{"formula": "Sc3MnC3", "sg": "Cmcm, orthorhombic", "xc": "r²SCAN", "E_above_hull [meV/atom]": 25, "cohesive energy [eV atom⁻¹]": 5.97, "N(EF) [per eV per atom]": 0.56, "unrenormalised electronic heat capacity coefficient [mJ/(mol K²)]": 9.24, "calculated density [g/cm3]": 4.07}
{"formula": "Hf2Ga", "sg": "I4/mcm", "xc": "r²SCAN", "E_above_hull [meV/atom]": 0.0, "cohesive energy [eV atom⁻¹]": 5.65, "N(EF) [per eV per atom]": 0.83, "unrenormalised electronic heat capacity coefficient [mJ/(mol K²)]": 5.85, "calculated density [g/cm3]": 12.06, "formation energy E_f calculated with spin–orbit coupling (SOC) [eV atom⁻¹]": -0.466}
{"formula": "LaMg3Ni2", "sg": "C2/m, monoclinic", "xc": "r²SCAN", "E_above_hull [meV/atom]": 80, "cohesive energy [eV atom⁻¹]": 3.17, "N(EF) [per eV per atom]": 0.50, "unrenormalised electronic heat capacity coefficient [mJ/(mol K²)]": 7.14, "calculated density [g/cm3]": 4.50}
{"formula": "CuTe", "sg": "P-3m1", "xc": "r2SCAN+rVV10", "E_above_hull [meV/atom]": 8, "cohesive energy [eV atom⁻¹]": 3.38, "N(EF) [per eV per atom]": 0.52, "unrenormalised electronic heat capacity coefficient [mJ/(mol K²)]": 2.48, "calculated density [g/cm3]": 6.76, "formation energy E_f calculated with spin–orbit coupling (SOC) [eV atom⁻¹]": -0.061, "measured": "CuTe (Pmmn): cohesive energy 578 kJ/mol (heats of formation), formation enthalpy -23.19 kJ/mol (powder, 298 K, high-speed emf); CuTe (vulcanite, Pmmn): density 7.1 g/cm³ (calculated from X-ray cell)"}
{"formula": "HfPd2Al5", "sg": "I4/mmm, tetragonal", "xc": "r²SCAN", "E_above_hull [meV/atom]": 8, "cohesive energy [eV atom⁻¹]": 4.75, "N(EF) [per eV per atom]": 0.19, "unrenormalised electronic heat capacity coefficient [mJ/(mol K²)]": 3.52, "calculated density [g/cm3]": 7.01, "formation energy E_f calculated with spin–orbit coupling (SOC) [eV atom⁻¹]": -0.684}
{"formula": "Ta4CoP", "sg": "P4/mcc, tetragonal", "xc": "r²SCAN", "E_above_hull [meV/atom]": 109, "cohesive energy [eV atom⁻¹]": 7.13, "N(EF) [per eV per atom]": 0.48, "unrenormalised electronic heat capacity coefficient [mJ/(mol K²)]": 6.84, "calculated density [g/cm3]": 14.58, "formation energy E_f calculated with spin–orbit coupling (SOC) [eV atom⁻¹]": -0.489}
{"formula": "ZrFe4Ni", "sg": "F-43m, cubic", "xc": "r²SCAN", "E_above_hull [meV/atom]": 142, "cohesive energy [eV atom⁻¹]": 4.87, "N(EF) [per eV per atom]": 1.02, "unrenormalised electronic heat capacity coefficient [mJ/(mol K²)]": 14.46, "calculated density [g/cm3]": 7.77}
{"formula": "RbCeCuCl6", "sg": "P-1", "xc": "r2SCAN+rVV10", "E_above_hull [meV/atom]": 83, "cohesive energy [eV atom⁻¹]": 3.86, "N(EF) [per eV per atom]": 1.11, "unrenormalised electronic heat capacity coefficient [mJ/(mol K²)]": 23.67, "calculated density [g/cm3]": 2.99}